With GGA-PBEsol, we obtain for the (100) surface of Mg4ZnSe5 (I-4m2) (4.1 Å film) a surface ionization potential of 6.16 eV.
Calculations on a neutral In-on-Al antisite defect in ordered In₀.₅Al₀.₅P₀.₅Sb₀.₅ (No. 11) (32-atom cell) with LDA yield a density of electronic states g(E) within roughly 0.4 eV on either side of the Fermi level of 0.333 states/eV per atom.
Calculations on the (100) surface plane of Ba₂Ti₃O₈ (No. 12) (Ba termination above O, from the bulk band edges) with HSE yield a surface ionization potential of 3.35 eV.
Calculations on C₇H₉NO (No. 7) with r2SCAN+rVV10 yield an average partial charge on carbon by Bader partitioning of 0.11 e, an average partial charge on hydrogen by Bader partitioning of 0.19 e, an average partial charge on oxygen by Bader partitioning of -1.23 e and an average partial charge on nitrogen by Bader partitioning of -1.22 e.
With HSE, we obtain for Ti2VSe6 (C2/m) a theoretical band gap E_g of 0.00 eV.
Calculations on CsTbSiS₄ (No. 19) with r2SCAN+rVV10 and r2SCAN yield a largest squared electromechanical coupling factor for thickness-shear vibration of 0.0 %, a maximum e_31,f of 0.04 C/m² and a highest piezoelectric harvester figure of merit of 0.02 GPa.
Calculations on FeRhNi₄ (No. 38) with r²SCAN yield a density of electronic states g(E) within roughly 0.2 eV on either side of the Fermi level of 0.755 states/eV per atom, a DOS spin polarization near E_F of -68.46 % and a largest local magnetic moment (spin contribution) of 3.132 μ_B.
With r²SCAN, we obtain for NbCr (No. 221) a V/N of 15.0 Å3/atom.
Calculations on FeB-type HfSi (Pnma) with r²SCAN yield a V/N of 16.9 Å3/atom. Measurements on HfSi (Pnma) find a volume of 16.97 Å³/atom (diffraction).
With HSE, we obtain for 51R-SiC (No. 160) a clamped-ion dielectric permittivity ε(∞) of 6.45, an optical refractive index of 2.54, an optical birefringence of 0.038, a reflectivity below the band gap of 0.189 and an α_e of 3.18 Å³ per formula unit. In experiments on SiC (phase not stated), the electronic permittivity is 6.52 (300 K), the refractive index is 2.7 (below the absorption edge) and the size of the birefringence is 0.043 (single crystal, at 589 nm).
Calculations on Ta₂CrRu₅B₂ (No. 127) with r2SCAN + spin-orbit coupling yield a total spin magnetisation (μ₀M_spin) of 0.16 T.
Calculations on Ta2Zn (Fmmm) with r²SCAN yield an optical reflectivity at a wavelength of 589 nm of 51.69 %, a real refractive index (589 nm) of 2.911, an imaginary refractive index (589 nm) of 2.968, a real refractive index (193 nm) of 1.523 and an imaginary refractive index (193 nm) of 2.359.